Simulation summary

Calculations on Nb with r2SCAN yield a volume of 18.0 Å³ per atom. When it is measured, the volume is 17.98 Å³/atom (diffraction).
Calculations on Ti2PtSi2 (space group P4/mbm, no. 127) with r2SCAN yield a volume of 14.7 Å³ per atom.
Calculations on SrMgAu2Sn2 (space group P-3m1) with rev-vdW-DF2 yield a volume of 24.0 Å³ per atom.
Calculations on VCrP8 (space group C2, no. 5) with r2SCAN (remark: doubtful: a missing or small moment may come from starting with too little spin, or none) yield a volume of 15.3 Å³ per atom.
With r2SCAN+U, we obtain for Co2P2O7·2H2O (space group P2_1/c, no. 14) a volume of 9.6 Å³ per atom.
Calculations on Ge3Sn2C3 (space group Fmm2, no. 42) with PBEsol yield a volume of 16.3 Å³ per atom.
With PBEsol, we obtain for MnPdN2 (space group I-42d, no. 122) (uniaxial [100] strain of -2.4%) a volume of 10.8 Å³ per atom.
With HSE06, we obtain for Pb6SSe5 (space group C2/m, no. 12) (ε_biax = -0.5% in the (100) plane) a volume of 28.8 Å³ per atom.
Calculations on Au8In3Sn (space group R3m) with optPBE-vdW yield a volume of 21.6 Å³ per atom.
Calculations on Fr2PdH4 (space group I4/mmm, no. 139) with r2SCAN+rVV10 yield a volume of 25.0 Å³ per atom.
Calculations on Ba2PrUO6 (space group I4/m) with r2SCAN+U yield a volume of 17.5 Å³ per atom.
With r2SCAN, we obtain for A15 V3Pt (space group Pm-3n, no. 223) a volume of 13.8 Å³ per atom. When it is measured, the volume is 13.89 Å³/atom (diffraction).